| Formula | Space group | System | experiment | Theory | Remark | Result |
|---|---|---|---|---|---|---|
| Mo2C | P-3m1 | - | Mo2C (Pbcn): shear modulus = 139 GPa (ultrasonic pulse-echo); Mo2C (cph (L'3), P63/mmc): Young's modulus = 533.48 GPa (polycrystal) | HSEsol | - | density of states within about 0.4 eV of the Fermi level 0.396 states/eV per atom; shear modulus (Hill average) 179.1 GPa; Young's modulus (Hill average) 452.6 GPa; elastic constant C11 571.1 GPa; elastic constant C12 154.8 GPa; elastic constant C13 215.6 GPa |
| titanium palladium silicide Ti₂PdSi₂ | C2/m, No. 12 | neutral antisite silicon on the palladium sublattice (SiPd), supercell of 30 atoms | - | BEEF-vdW | - | density of states within about 0.4 eV of the Fermi level 0.602 states/eV per atom |
| Cr-Pt-Pd compound CrPt₂Pd | P4/mmm, No. 123 | - | - | r²SCAN | - | density of states within about 0.4 eV of the Fermi level 1.149 states/eV per atom; spin polarisation near the Fermi level 44.62 %; largest spin moment on one atom 3.239 μB |
| Y-Au-Ga compound YAu₃Ga₂ | P1̄, No. 2 | neutral antisite yttrium on the gold sublattice (YAu) (next to 3 Au, 5 Ga and 2 Y), supercell of 24 atoms | - | LDA | - | density of states within about 0.4 eV of the Fermi level 0.400 states/eV per atom |
| Ra2PdO3 | Immm | - | - | GGA-PBEsol | - | density of states within about 0.4 eV of the Fermi level 0.212 states/eV per atom |
| neptunium silicide NpSi | P2₁/m, No. 11 | - | - | MS-B86bl | - | density of states within about 0.4 eV of the Fermi level 2.155 states/eV per atom; largest spin moment on one atom 3.440 μB |
| hafnium zirconium nitride Hf₂ZrN | Pnna, No. 52 | neutral nitrogen vacancy defect (VN), supercell of 32 atoms | - | HSE12s | - | density of states within about 0.4 eV of the Fermi level 0.453 states/eV per atom |
| Ca6Al2O | C2/m | neutral O interstitial, 36-atom cell | - | LDA | - | density of states within about 0.4 eV of the Fermi level 0.679 states/eV per atom |
| La3Pd2Ni7 | C2/m | - | - | HSE | - | density of states within about 0.4 eV of the Fermi level 0.406 states/eV per atom |
| 2H-NbS2 | P63/mmc | Ga substituting for Nb, 1 in 8 | - | LDA | doubtful: the cells may differ in a second way, such as a distortion that only some of them made, so their differences needn't come from the stated change | density of states within about 0.4 eV of the Fermi level 0.646 states/eV per atom |
| titanium chromium niobium oxide TiCr₂NbO₈ | C222, No. 21 | at a pressure of 1.5 GPa | - | v2-sregTM | - | density of states within about 0.4 eV of the Fermi level 0.201 states/eV per atom; spin polarisation near the Fermi level 99.89 %; largest spin moment on one atom 2.384 μB |
| La4Cu4As3P | Imm2 | at 3 GPa | - | AM05 | - | density of states within about 0.4 eV of the Fermi level 0.614 states/eV per atom |